DFT results

Calculations on P63mc InN(0001)A on P-3m1 CaZn2As2(0001) with r2SCAN+rVV10 yield a work of separation W_sep of 1.94 J m⁻², a shortest interatomic distance across the interface of 2.04 Å and an interface dipole of -1.10 eV.

With GGA-PBEsol, we obtain for Ti2ZrBa3O9 (Pmm2, #25) (3 GPa) a calculated Eg^dir of 2.466 eV.

Calculations on Cu2TiHfSi4 (P4mm, #99) with r²SCAN yield a density of states at the Fermi level with spin-orbit coupling of 0.41 per eV per atom and a cohesive energy with SOC of 5.08 eV/atom.

Calculations on CuNd2BaO5 (P4/mbm, #127) with HSE (remark: 4f moments left out) yield a total magnetic moment per atom of 0.11 μ_B/atom.

Calculations on cubic FeCo(110) on a hexagonal MgMoN2(10-12) substrate with r2SCAN+rVV10 with HSE06 band edges (remark: this method failed a lab check: a barrier's change between two metals on one substrate) yield a φBn of 1.17 eV and a φBp of 0.108 eV.

With r2SCAN+rVV10 with HSE06 band edges, we obtain for LaOBr/WSeTe bilayer a CBO (top layer − the bottom layer) of 0.767 eV.

Calculations on ZrTlCs2OF5 (I4mm, #107) with r²SCAN yield an EFG tensor eigenvalue Vzz for Cs of 3.80 ×10²¹ V/m², a quadrupole asymmetry parameter for cesium of 0.51, an unsigned quadrupole coupling constant (QCC) of Cs of 0.315 MHz, a frequency of the uppermost Cs NQR line of 0.066 MHz, an EFG tensor eigenvalue Vzz for Tl of -22.0 ×10²¹ V/m² and a quadrupole asymmetry parameter for thallium of 0.00.

Calculations on Ca3SbP (Pnma) (at 300 K) with r2SCAN+rVV10 yield an a-axis lattice thermal conductivity of a single 100 nm grain of 1.1 W/m·K, a single-grain lattice thermal conductivity κl (b axis, 100 nm grain) of 1.3 W/m·K and an intragrain lattice thermal conductivity along c for a grain size of 100 nm of 1.1 W/m·K.

With r2SCAN+rVV10, we obtain for ReCs2Cl6 (Fm-3m, #225) an average spin moment per Re atom including induced moments of 3 μ_B.

Calculations on CdI2-type CoI2 with r2SCAN+D3 (remark: D3 may have made this false; in its own antiferromagnetic order) yield a total magnetic moment per atom of 0.00 μ_B/atom.

Calculations on a strontium-on-barium substitution in scheelite-type MoBaO4 (dopant: Sr, 25%) with LDA yield a calculated maximum bandgap in the neighbourhood of the Fermi energy of 3.773 eV and a calculated HOMO-LUMO gap of 3.773 eV. Experiment gives MoBaO4 (I41/a) an optical gap of 4.43 eV (at an unstated temperature, by optical absorption, on a single crystal).

Calculations on Ca2Sr2As2O (I4/mmm, #139) with HSE06 with spin–orbit coupling yield an undoped electrical conductivity over relaxation time at 900 K of 0.00019 ×10¹⁸ per Ω m s.